First-principles data

Q: What does QSGW give for RuIn3 (P42/mnm) (on the r2SCAN structure)?
A: The theoretical band-gap energy is 0.34 eV.

Task: estimate the HSE06 result for Cu4TiTe4 (I-42m).
Answer: theoretical band-gap energy 1.57 eV

Q: What does r2SCAN give for ScMg (P4/nmm, #129)?
A: The theoretical band-gap energy is 0.00 eV.

Task: estimate the HSE06 result for BaTa(PO4)2 (C2/m, #12).
Answer: theoretical band-gap energy 2.11 eV

Q: What does vdW-DF3-opt2 give for Nb2SiS4F3 (R3m, #160)?
A: The theoretical band-gap energy is 0.00 eV.

Q: What does HSE06 give for Cu3Co3Te2O16 (P1, #1)?
A: The theoretical band-gap energy is 1.52 eV.

Q: What does DD-r²SCANH give for zinc-blende AlN?
A: The theoretical band-gap energy is 5.60 eV.
As measured, it has a band gap of 5.34 eV (zincblende).

Task: estimate the r2SCAN result for KThF5 (C2/c, #15).
Answer: theoretical band-gap energy 7.38 eV

Q: What does HSE06 give for Fr2Pd3S4 (Fmmm)?
A: The theoretical band-gap energy is 2.36 eV.

Q: What does HSE06 give for Ba3GeAs4 (Pnma)?
A: The theoretical band-gap energy is 1.16 eV.

Task: estimate the v2-sregTM result for Ca2Ni3CuSi2 (P3m1, #156).
Answer: theoretical band-gap energy 0.00 eV

Q: What does r²SCAN+D3(BJ) give for C10H4Cl5NO2S (P-1) (-2% uniaxial strain along [001])?
A: The theoretical band-gap energy is 2.34 eV.

Q: What does r2SCAN give for Y2Pd2Cu (Immm, #71)?
A: The theoretical band-gap energy is 0.00 eV.

Task: estimate the HSE06 result for HgNpCl5 (P-1, #2).
Answer: theoretical band-gap energy 2.69 eV

Q: What does HSE06+D3 give for γ-CuBr (F-43m, #216)?
A: The theoretical band-gap energy is 2.22 eV.
Experiment gives it a band gap of 3.0 eV (approximate).

Task: estimate the GW (G0W0 from r²SCAN) result for PdTeO3 (P21/m, #11) (+2% biaxial strain in the (001) plane).
Answer: theoretical band-gap energy 2.04 eV

Task: estimate the r²SCAN0 result for BeHg2STe2 (P63mc, #186).
Answer: theoretical band-gap energy 0.70 eV

Task: estimate the HSE06 result for V9O17 (P1, #1).
Answer: theoretical band-gap energy 0.81 eV

Task: estimate the r2SCAN result for CoGa (P21).
Answer: theoretical band-gap energy 0.00 eV

Task: estimate the HSE06 result for Ca3MoN4 (Pmn21, #31).
Answer: theoretical band-gap energy 3.73 eV

Task: estimate the r2SCAN result for Hf2IrSi2 (C2/m, #12) (at 8 GPa).
Answer: theoretical band-gap energy 0.00 eV

Q: What does HSE06 give for Sc2SiSe (R-3m, #166)?
A: The theoretical band-gap energy is 0.00 eV.

Task: estimate the HSE06 result for CsTh2(PO4)3 (C2/c).
Answer: theoretical band-gap energy 6.90 eV

Q: What does an optimally tuned hybrid with spin-orbit coupling give for Ca2Ga2Se2S3 (P-3m1, #164)?
A: The theoretical band-gap energy is 2.64 eV.

Q: What does HSE06 give for Cd5OS4 (I-4, #82)?
A: The theoretical band-gap energy is 1.75 eV.

Q: What does HSE06 give for Ba2MgSn3 (Cm, #8)?
A: The theoretical band-gap energy is 0.00 eV.

Task: estimate the r2SCAN result for Cu3InTe4 (P-4m2, #115).
Answer: theoretical band-gap energy 0.00 eV

Q: What does HSE06 give for BeO (P63/m, #176)?
A: The theoretical band-gap energy is 8.31 eV.
In the lab, BeO (wurtzite, P63mc) shows a band gap of 10.6 eV.

Q: What does PBEsol give for Ba2Sr2CuPdO4Se2 (I-4m2)?
A: The theoretical band-gap energy is 0.00 eV.

Task: estimate the PBEsol result for Cd2ScGe (P4/mmm, #123) (on the lattice of Mg2ScGe).
Answer: theoretical band-gap energy 0.00 eV

Task: estimate the r2SCAN result for MnIr3Ga2 (Cmmm, #65).
Answer: theoretical band-gap energy 0.00 eV

Task: estimate the HISS result for LaAg2Si2 (I4/mmm, #139).
Answer: theoretical band-gap energy 0.00 eV